Mg4Bi in I4/m, No. 87 by r2SCAN meta-GGA → states at the Fermi level 0.33 per eV per atom
Ba3TeO6 in R-3, No. 148, T/K = 300 by r2SCAN meta-GGA → lattice thermal conductivity (a) 2.9 W/(m K), lattice thermal conductivity (b) 2.9 W/(m K), lattice thermal conductivity (c) 2.6 W/(m K)
Zn3Si4O10(OH)2 in P-1, No. 2 by r2SCAN + SOC → valence spin splitting 0.00 meV, valence spin splitting coefficient α 0.00 eV Å, conduction spin splitting 0.00 meV, conduction spin splitting coefficient α 0.00 eV Å
Ba3Sb2O6 in P-1, No. 2 by HSE06 hybrid DFT → calculated least direct gap 3.81 eV
CeCoIn5 in P4/mmm, No. 123 by vdW-DF2 → elastic constant C33 81.6 GPa, elastic constant C44 21.5 GPa, elastic constant C66 32.1 GPa
Fm-3m Al(100) on Fm-3m TiN(100), fit 2 by r2SCAN+rVV10 → work of separation 1.34 J/m², shortest distance across 2.02 Å, contact potential 1.59 eV
C9H16ClCuNO8 in P-1, No. 2 by r2SCAN+rVV10 → elastic constant (C11) 66.8 GPa, elastic constant (C12) 21.8 GPa, elastic constant (C13) 13.7 GPa, elastic constant (C22) 30.8 GPa, elastic constant (C23) 16.4 GPa, elastic constant (C33) 31.9 GPa
Ca6Au5 in Immm by r2SCAN meta-GGA → volume 25.5 Å³/atom
Sr6YAl(BO3)6 in R-3, No. 148, F_O, 18f (0.01, 0.26, 0.2) by DD-RSH-CAM (remark: further charges may be stable) → transition level above valence band (+1/-1) 6.86 eV, transition level below conduction band (+1/-1) 2.03 eV
Zr2CoNiGe2 in Pmc21, 1 + 1 superlattice by r2SCAN meta-GGA → mean distance from Ni to its 4 nearest neighbours 2.450 Å
K4UO5 in P-1, No. 2, holes by r2SCAN + SOC (remark: The holes are so heavy that they may hop rather than move in bands, which the calculation assumes) → Seebeck coefficient at 600 K (doping 1e+18 per cm³) 806 μV/K, Seebeck coefficient at 600 K (doping 1e+19 per cm³) 608 μV/K, Seebeck coefficient at 600 K (doping 1e+20 per cm³) 409 μV/K, Seebeck coefficient at 600 K (doping 1e+21 per cm³) 208 μV/K
Pd2PtP in Pnma, No. 62 by r2SCAN meta-GGA → unscreened plasma energy of free electrons 3.48 eV, least unscreened plasma energy over polarisations 3.31 eV, lowest plasmon 18.59 eV, plasmonic quality −ε1/ε2 at 633 nm 0.21, sunlight absorbed by an opaque piece 43 %, daylight through a 10 nm film 30 %
MnTe2O5 in P4_2/nbc, No. 133 by r2SCAN+U → volume 15.7 Å³/atom; vs measured: volume 15.58 Å³/atom (diffraction)
SnB2VO6 in R-3, No. 148, -0.8% uniaxial strain parallel to [0001] by OFR2 → calculated band gap 0.28 eV
MnP3O9 in Cc, No. 9 by HSE06 hybrid DFT → sizes of the largest moments within atomic spheres (Mn) 3.35 μB
Pb5ZrTi4O15 in Cmm2, No. 35, T/K = 300 by r2SCAN meta-GGA → lattice thermal conductivity (a) 2.6 W/(m K), lattice thermal conductivity (b) 2.7 W/(m K), lattice thermal conductivity (c) 1.8 W/(m K)